Computed values

1. NaAgHgSiSeTe3 (space group P1): LDA (remark: doubtful: it includes the strain energy of another functional's geometry) formation energy per atom -0.24 eV atom⁻¹
2. Sc-Mg-Rh-Cu compound ScMgRhCu (space group F-43m, cubic): r²SCAN absorption cross section per particle volume (C$_{abs}$/V) for a small sphere immersed in water, 400 to 700 nm 24 μm²/μm³, absorption cross section per particle volume (C$_{abs}$/V) for a small sphere immersed in water, 700 to 1350 nm 5.5 μm²/μm³
3. HfSiO$_4$ (space group I4$_1$/amd, tetragonal), fluorine-nitrogen pair ($\mathrm{F_{O}}$–$\mathrm{N_{O}}$): r²SCAN metastable charge-state transition level (4+/3+) referenced to the VBM -0.71 eV, metastable acceptor ionization energy (0/-) 5.83 eV
4. La-Lu-Cu-Ni compound LaLuCu$_2$Ni$_2$ (space group P-3m1, trigonal): GGA-PBEsol formation energy per atom -0.26 eV atom⁻¹
5. RuCo3 (space group R-3m): SevenNet-l3i5 (machine-learned potential) formation energy per atom 0.12 eV atom⁻¹
6. Pd$_8$Si$_2$As (space group C2/m, monoclinic): r²SCAN bulk modulus B$_0$ 170 GPa
7. LiPaGeS$_4$ (space group Imma, orthorhombic): r²SCAN NN Li–S separation 2.55 angstrom, NN Pa–S separation 2.58 angstrom, NN Ge–S separation 2.69 angstrom
8. CaZn$_2$N$_2$ (calcium zinc nitride) (space group P-3m1, trigonal): AFQMC on cohesion (with the RPA's size correction) AFQMC cohesive energy 3.40 eV atom⁻¹, correlation fraction of the cohesive energy (E$_{coh}$^corr/E$_{coh}$) 57 %
9. Al5Ga3P2Sb6 (space group Pm): GGA-PBEsol excess enthalpy over a mechanical mixture of R3m Ga$_4$PSb$_3$ and R3m Al$_4$PSb$_3$ 9.966 meV atom⁻¹
10. PdSbSe(100) surface (space group P2$_1$3, cubic), sites: 1: RPA, on RPBE's structures RPA adsorption energy of OOH 3.64 eV
11. La-Pd-Al compound LaPd$_2$Al$_2$ (space group P4/nmm, tetragonal): r²SCAN unscreened intraband plasma energy 4.34 eV, lowest principal unscreened plasma frequency 2.76 eV, lowest plasmon energy 12.27 eV, negative of the ratio of the real to the imaginary part of the permittivity at 633 nm 0.81, total solar absorptance of an opaque surface 34 %, T$_{lum}$ (film thickness 10 nm) 38 %
12. Cu$_2$SnS$_3$ (copper tin sulfide) (space group Imm2, orthorhombic): r²SCAN total solar absorptance of an opaque surface 70 %, T$_{lum}$ (film thickness 10 nm) 59 %, spectral width of the indefinite-permittivity range 0.00 eV, average interband contribution to Im(ε) in the 800–2500 nm range 6.4
13. Zr-Pd-Cu-Al compound Zr$_2$PdCu$_3$Al$_2$ (space group P3m1, trigonal): r²SCAN free-carrier plasma frequency 3.06 eV, root-mean-square Fermi velocity 4.20 ×10⁵ m/s, ρ$_0$ × λ 23.6 ×10⁻¹⁶ Ω m², minimum plasma energy ħω_p 1.89 eV, maximum plasma frequency 3.50 eV, electrical resistivity times electron mean free path (ρ·λ) for transport along the best axis 18.9 ×10⁻¹⁶ Ω m²
14. Ca$_5$Ga$_2$N$_4$ (calcium gallium nitride) (space group Cmce, orthorhombic): r²SCAN interstitial electron count per f.u. 0.26
15. Sr$_3$Ni$_2$Zn$_2$As$_4$ (strontium nickel zinc arsenide) (space group P-3m1, trigonal): r²SCAN bulk modulus B$_0$ 68 GPa
16. Ba2YCu3O7 (space group Pmmm): vdW-DF-cx formation energy per atom -1.98 eV atom⁻¹; vs observed: formation enthalpy = -2660 kJ/mol (solution calorimetry)